## Co3 Cr1 O16 P4 (Pm, No. 6)
r²SCAN+U results
θCW: -180 K

## Tc2O3F2 (P-1)
r²SCAN results
electron effective mass at 5° from [11−1]: 0.96 m_e
electron effective mass at 7° from [111]: 1.6 m_e
electron effective mass at 9° from [1−10]: 3.5 m_e

## Ba3 N2 Sb2 Sr3 (P63/mmc, No. 194), self-trapped electron polaron
r²SCAN+rVV10 results
remark: no self-trapped carrier was found
polaron stabilization energy: 0.00 eV

## Ag1 Cl4 Na1 (P21/c, No. 14)
a thermal average over PBEsol's bands (fitted to HSE06's) results
electron conductivity effective mass (HSE06): 1.299 m_e

## Bi1 Cs2 K2 P1 Zn1 (R3m, No. 160)
LDA results
computed energy band gap: 0.39 eV

## omega-phase Ti
spline MEAM (force field) results
lowest ω_opt(Γ) (< 0 if imaginary): 132.7 cm⁻¹

## Mg1 Ni1 Si2 (P21/m, No. 11)
r²SCAN results
total magnetic moment per atom: 0.00 μB/atom

## Al2 Ca1 Te4 (P4/nbm, No. 125)
r²SCAN+rVV10 results
calcium electric field gradient (Vzz): 0.76 ×10²¹ V/m²
asymmetry parameter η of the Ca EFG tensor: 0.00
modulus of the calcium nuclear quadrupole coupling e²Qq/h: 0.753 MHz
highest Ca NQR frequency: 0.161 MHz
tellurium electric field gradient (Vzz): -22.6 ×10²¹ V/m²
asymmetry parameter η of the Te EFG tensor: 0.53

## B3 Ta3 W1 (R3m, No. 160), external pressure of 3 GPa
MGGAC results
computed energy band gap: 0.00 eV

## LiGd4CuO8 (Cmmm)
r²SCAN results
energy above hull (E_hull): 11 meV per atom
atomisation energy per atom: 6.18 eV per atom
density: 7.75 g/cc

## Co1 La2 Ni2 (C2/m, No. 12)
r²SCAN results
computed energy band gap: 0.00 eV

## Co1 Ni1 Sn4 (P4/mmm, No. 123)
r²SCAN+rVV10 results
DOS near EF (about ±0.2 eV): 0.311 states/eV per atom

## O2 V1 (I41/a, No. 88), same cell size and shape as NbO2
r²SCAN results
highest zone-center phonon frequency of the computed cell: 760.0 cm⁻¹

## Al1 Ta4 (I4/m, No. 87)
optB88-vdW results
formation energy per atom: -0.03 eV per atom
experiment: Al1 Ta4 (phase not stated): formation enthalpy = -43.5 kJ/mol, or -0.0902 eV/atom (298 K, Knudsen effusion mass spectrometry)

## As2 Ba1 Cu2 (P4/nmm, No. 129)
HSE06 results
lowest ω_opt(Γ) (< 0 if imaginary): 67.67 cm⁻¹

## Mg1 Te1 (P42/mnm, No. 136)
r²SCAN+rVV10 and r²SCAN results
strongest infrared line wavenumber: 229 cm⁻¹
integrated IR intensity (strongest peak): 303 km/mol
total infrared absorption intensity: 526 km/mol
highest polar LO phonon frequency: 308 cm⁻¹
experiment: Mg1 Te1 (phase not stated): zone-centre LO phonon = 292 cm⁻¹ (300 K, Raman spectroscopy)

## At2 Cl2 Nb1 (Immm, No. 71)
r²SCAN+rVV10 results
average volume per atom: 31.2 Å³/atom

## Co4 Mg3 Si4 (I-43m, No. 217)
r²SCAN results
position of the reflectivity dip: 660 nm
dip reflectivity R_dip: 35 %

## C14H14ClN3O (P-1, No. 2)
r²SCAN+rVV10 shifted to the HSE06 gap results
energy at which direct absorption first reaches 1 per micrometre: 4.61 eV
computed absorption onset relative to the band gap: 0.13 eV
energy at which direct absorption first reaches 10 per micrometre: 4.72 eV
absorption coefficient at 589 nm from direct transitions: 0.00 per μm
theoretical maximum power conversion efficiency of a 0.5 μm thick solar cell from direct absorption: 0.0 %

## Sb2 Sr1 Zn2 (Amm2, No. 38)
HSE06 results
computed band gap including spin-orbit coupling: 0.00 eV
experiment: Sb2 Sr1 Zn2 (P-3m1): band gap = 0.27 eV (polycrystal, thermal gap from the Seebeck maximum)

## Zr3Cu4Ge2 (P-62m)
r²SCAN results
λe-ph: 0.29
Σλ_ν/λ for the three lowest phonon branches (ν = 1–3): 16 %
superconducting transition temperature: 0.00 K
anisotropic Tc: 0.00 K
renormalized Sommerfeld coefficient γ0(1 + λep): 10 mJ/(K² mol of formula units)
Fermi-level density of states g(EF) summed over spin: 0.37 per eV per atom

## Ba1 Mn4 O8 (I4/m, No. 87), (121) surface, 3 O termination above Mn
r²SCAN results
work function Φ: 4.24 eV

## Ge2 O5 Sr1 (Cmce, No. 64), T = 600 K
r²SCAN results
frequency at 50% cumulative lattice thermal conductivity: 92 cm⁻¹
frequency at 90% cumulative lattice thermal conductivity: 515 cm⁻¹

## Np1 O6 Sc1 Y1 (P-31c, No. 163)
r²SCAN shifted to the HSE06 gap results
energy at which direct absorption first reaches 1 per micrometre: 3.92 eV
computed absorption onset relative to the band gap: 0.06 eV
energy at which direct absorption first reaches 10 per micrometre: 4.85 eV
absorption coefficient at 589 nm from direct transitions: 0.00 per μm
theoretical maximum power conversion efficiency of a 0.5 μm thick solar cell from direct absorption: 0.1 %